Computed values

Compound  Symmetry  Theory  Remark  Result  experiment
NbOF3  Aem2  HSE  -  theoretical E_g 4.37 eV  -
PtBaSb  P-6m2  r²SCAN+rVV10  metallic, and in good metals electrons carry most of the heat  electronic part of the thermal conductivity (WF law, r2SCAN, 300 K) 17 W/m-K; B/G 2.66; longitudinal elastic wave velocity (v_l) 3.43 km/s; shear sound velocity 1.72 km/s; mean sound velocity v_m 1.92 km/s; Debye temperature θ_D 186 K; theoretical minimum κ_L 0.40 W/m-K  Debye temperature 186 K (single crystal, calorimetric, low-temperature specific heat)
tetrataenite (FeNi)  -  GGA-PBEsol  -  cell length a 2.467 Å; c lattice constant 3.534 Å; ρ_calc 8.844 g/cm3; avg. NN distance r_NN 2.467 Å; shortest Ni–neighbor distance in the first coordination shell 2.467 Å; longest Ni–X distance (X = first-shell neighbor) 2.483 Å  a = 2.533, c = 3.582 Å (tetrataenite, tetraauricupride type, primitive tetragonal cell, Z=1); FeNi (tetrataenite, P4/mmm): density 8.28 g/cm³
Pt3Pd8Mg2  P-1  r²SCAN  -  elastic constant C44 60.3 GPa; elastic constant C55 51.2 GPa; elastic constant C66 62.6 GPa; elastic constant C14 9.7 GPa; elastic constant C15 21.8 GPa; elastic constant C16 -10.5 GPa  -